Computed values

* orthorhombic CrRb₂Br₂Cl₂ (Cmce, #64): r2SCAN+U+rVV10 valence-band effective DOS at room temperature 2.3e+20 cm^-3, VB1–VB2 splitting in the spin channel of the VBM 0.08 eV, magnitude of the VBM offset between spin channels 2.09 eV
* Cu3Au-type Au₃Pd: DFT (PBEsol) ΔEf -0.08 eV atom⁻¹ [experiment: Au3Pd (alloy, Fm-3m): formation enthalpy = -32 kJ/mol (298 K, direct reaction calorimetry)]
* trigonal ZnCd₂SSe₂ (P3m1, #156): PET-OMat-S (machine-learned potential) ΔEf -0.65 eV atom⁻¹
* tetragonal AgBa₂SbO₆ (I4/m, #87): DFT (r2SCAN) (remark: without LO-TO splitting) highest optical phonon frequency at Γ 679 cm-1
* (100)-oriented tetragonal AlIn₃Sc₄ surface (P4/mmm, #123), outermost layer a half-occupied layer of Sc, subsurface In₃Al: DFT (r2SCAN) workfunction 3.32 eV
* BaPb2GeCl8 (P2/m): r2SCAN shifted to the HSE06 gap+SOC refractive index n for 589 nm light polarised at 22° to the c axis 2.12, RI at 589 nm (along b) 2.17, refractive index at 589 nm for light polarized at 27° to a 2.17
* triclinic FeRbCsBr₄ (P1̄, #2): r2SCAN+U+rVV10 net magnetization 0.00 Bohr magnetons per atom
* orthorhombic ZrBa₂F₈ (Pnma, #62), element: F: r2SCAN-L change in mean ¹⁹F isotropic shielding with volume 0.72 ppm per %, Ω_max(¹⁹F) 171 ppm
* tetragonal Ga₃AgPt₄Ca₂ (P4̄m2, #115): DFT (r2SCAN) hyperbolic bandwidth 0.00 eV, mean ε2 over 800–2500 nm (interband only, no Drude term) 44
* rhombohedral TiSc₃Li₃Se₈ (R3̄m, #166): DFT (r2SCAN) E_above_hull 15 meV/atom, cohesive energy Ec 4.49 eV atom⁻¹, density 4.30 g/cm^3
* monoclinic InY₆Si₂Se₃ (C2/m, #12): r2SCAN+rVV10 R(450 nm) 33 %, R(550 nm) 37 %, R(633 nm) 40 %, R(650 nm) 40 %
* BaAu2SnSeS3 (P1): r2SCAN and r2SCAN+rVV10 (remark: signs depend on the cell's orientation) Pockels coefficient r53 -1.49 pm/V, Pockels coefficient r62 -1.44 pm/V, Pockels coefficient r31 -1.32 pm/V, Pockels coefficient r21 -1.24 pm/V, Pockels coefficient r52 -0.98 pm/V, Pockels coefficient r33 0.97 pm/V
* monoclinic MoTa₇ (C2/m, #12): DFT (r2SCAN) reflection dip wavelength λ_dip 530 nm, reflectance at the dip minimum 45 %
* rhombohedral Au₃SbS₃ (R3c, #161): HSE06+SOC a-axis electrical conductivity per relaxation time σ/τ of the undoped material at 900 K 5.2e-05 ×10¹⁸ per Ω m s, relaxation-time-normalized electrical conductivity of the undoped crystal parallel to the c axis at 900 K 6.2e-05 ×10¹⁸ per Ω m s
* tetragonal FeCoMg₁₄O₁₆ (P4/mmm, #123): r2SCAN+U K/μ 1.38, longitudinal wave velocity 9.19 km s⁻¹, transverse sound velocity 5.58 km s⁻¹, average sound speed v_avg 6.16 km s⁻¹, TD 870 K, minimum phonon thermal conductivity 2.5 W/(m K)
* (113̄)-oriented monoclinic Pd₃LaSb₂ surface (C2/m, #12): DFT (r2SCAN) workfunction 4.26 eV
* TlFeIrO6 (P312): r2SCAN+U VB1–VB2 splitting in the spin channel of the VBM 0.09 eV
* orthorhombic CoSr₂RbO₄ (Cmcm, #63): r2SCAN+U ΔEf -2.21 eV atom⁻¹
* tetragonal Sn₅AuCo₄ (P4/mmm, #123): SevenNet-l3i5 (machine-learned potential) volume per atom 17.0 Å³/atom
* rhombohedral Ba₂MgB₂O₆ (R3̄m, #166): DFT (r2SCAN) m*_DOS (electrons) 2.9 mₑ, effective density of states in the conduction band at room temperature 1.3e+20 cm^-3, energy separation between the two lowest conduction bands 0.01 eV, effective mass of a hole (m*h) 1.6 mₑ, hole density-of-states effective mass 1.9 mₑ, valence-band effective DOS at room temperature 6.5e+19 cm^-3
* CaLa2Ir2 (P4/mbm): DFT (r2SCAN) mean ε2 over 800–2500 nm (interband only, no Drude term) 37
* orthorhombic Au₅PtPd₆ (Cmmm, #65): DFT (r2SCAN) unscreened Drude plasma energy 4.98 eV, lowest unscreened intraband plasma energy over electric-field directions 4.48 eV, −ε1/ε2 at 633 nm 0.60, solar-weighted absorptance of an optically thick sample 32 %, T_vis of a 10 nm film 27 %, hyperbolic bandwidth 0.00 eV
* tetragonal Li₂K₂SeTe (P4mm, #99), +1.2% axial strain in the [110] direction: DFT (PBEsol) calculated energy gap 2.37 eV
* h-BN (P63/mmc), Mg on B's site next to a vacancy of B: hybrid DFT (HSE06) (remark: Mg_B–v_B(0) can rearrange into a lower defect; Mg_B–v_B(0) has rearranged away from the named sites; Mg_B–v_B can rearrange into a lower defect; v_B can rearrange into a lower defect) pair binding energy for neutral pair from neutral constituents (positive means attraction) 3.37 eV